CsAgZnCl5 (space group C2/c) by r²SCAN+rVV10 → atomic volume 29 Å³/atom
ZrTiMoRh (space group P4mm) by r²SCAN → atomic volume 17 Å³/atom
Sn3Ge8Pb (space group P3m1), -1.5% biaxial strain in the (11-20) plane by GFN1-xTB (tight binding) → atomic volume 27 Å³/atom
Sc2RhZn (space group P4/mmm) by GGA-PBEsol → atomic volume 17 Å³/atom
C8H9BO5 (space group P-1) by r²SCAN+rVV10 → atomic volume 9 Å³/atom [measured: volume = 9.34 Å³/atom (100 K, diffraction)]
Ga5AlB2N8 (space group P3m1), at 6 GPa by r²SCAN → atomic volume 10 Å³/atom
Rb2PdBrCl2I (space group Amm2) by r²SCAN → atomic volume 36 Å³/atom
NbPt3 (space group Pm-3m), +0.5% biaxial strain in the (001) plane by CHGNet 0.3.0 (machine-learned potential) → atomic volume 16 Å³/atom [measured: unstrained NbPt3 (P21/m): volume = 15.35 Å³/atom (diffraction)]